Compound & Symmetry & Case & Theory & Remark & Highest Γ-point phonon frequency [cm-1] & experiment \\
\hline
Na₃AgBr₄ & Pm-3m & - & r2SCAN+rVV10 & without LO-TO splitting & 174 & - \\
rock-salt SrO & Fm-3m & - & DFT (PBEsol) & without LO-TO splitting & 209 & highest zone-centre phonon = 224.2 cm⁻¹ (TO mode) \\
aluminium nitride (AlN) & P6₃/mmc & - & MEAM (force field) & without LO-TO splitting & 717 & AlN (F-43m): highest zone-centre phonon = 646 cm⁻¹ (film, infrared spectroscopic ellipsometry) \\
NiAs-type PtSn & P6₃/mmc & - & DFT-LDA & without LO-TO splitting & 194 & - \\
sodium azide (NaN₃) & R-3m & - & DFT (PBEsol) & without LO-TO splitting & 2251 & - \\
Cs₂Na₃(CN₂)₂(N₃) & Cm & - & r2SCAN meta-GGA & without LO-TO splitting & 2140 & - \\
Heusler TiCu2In & Fm-3m & - & DFT (PBEsol) & without LO-TO splitting & 218 & - \\
CdS & P63mc & - & PET-OMAD-S (machine-learned potential) & without LO-TO splitting & 292 & CdS (F-43m): highest zone-centre phonon = 246 cm⁻¹ (film, 4.1 nm, 100 K, in situ resonant Raman) \\
rock-salt sodium bromide & Fm-3m & under 2 GPa & rSCAN & without LO-TO splitting & 169 & NaBr (Fm-3m): highest zone-centre phonon = 135 cm⁻¹ (film, far-infrared transmission) \\
PbMg₂N₂ & P-3m1 & - & DFT (PBEsol) & without LO-TO splitting & 464 & - \\
CaMg₂As₂ & P-3m1 & ε_biax = +0.75% in the (0001) plane & DFT (PBEsol) & without LO-TO splitting & 272 & - \\
TaVN & P4/nmm & - & PET-OMAD-S (machine-learned potential) & without LO-TO splitting & 575 & - \\
ordered Ge₀.₅Si₀.₅C & R3m & - & DFT (PBEsol) & without LO-TO splitting & 932 & - \\
fluorite-type platinum dialuminide & - & ε_biax = +1.5% in the (110) plane & MEAM (force field) & without LO-TO splitting & 408 & - \\
NdAgTi₂O₆ & R32 & - & r2SCAN meta-GGA & without LO-TO splitting & 815 & - \\
C15 lanthanum dialuminide & - & - & DFT (PBEsol) & without LO-TO splitting & 329 & - \\
hexagonal close-packed elemental ruthenium & - & - & GFN1-xTB (tight binding) & without LO-TO splitting & 200 & - \\
CsNaCuI₃ & Cmcm & - & r2SCAN+rVV10 & without LO-TO splitting & 186 & - \\
RbNa2B3O6 & Cc & - & r2SCAN meta-GGA & without LO-TO splitting & 1559 & - \\
YNiSb & F-43m & +3% uniaxial strain along [001] & DFT (PBEsol) & without LO-TO splitting & 201 & - \\
Tl & P63/mmc & - & DFT (PBEsol) & without LO-TO splitting & 90 & - \\
CdZn & Fd-3m & - & DFT (PBEsol) & without LO-TO splitting & 121 & - \\
rhombohedral KNbO3 & R3m & -1.5% biaxial strain in the (0001) plane & DFT (PBEsol) & without LO-TO splitting & 586 & unstrained KNbO3 (R3m): highest zone-centre phonon = 600 cm⁻¹ (A1(TO) frequency) \\
LiTiNiIn & F-43m & - & r2SCAN meta-GGA & without LO-TO splitting & 441 & - \\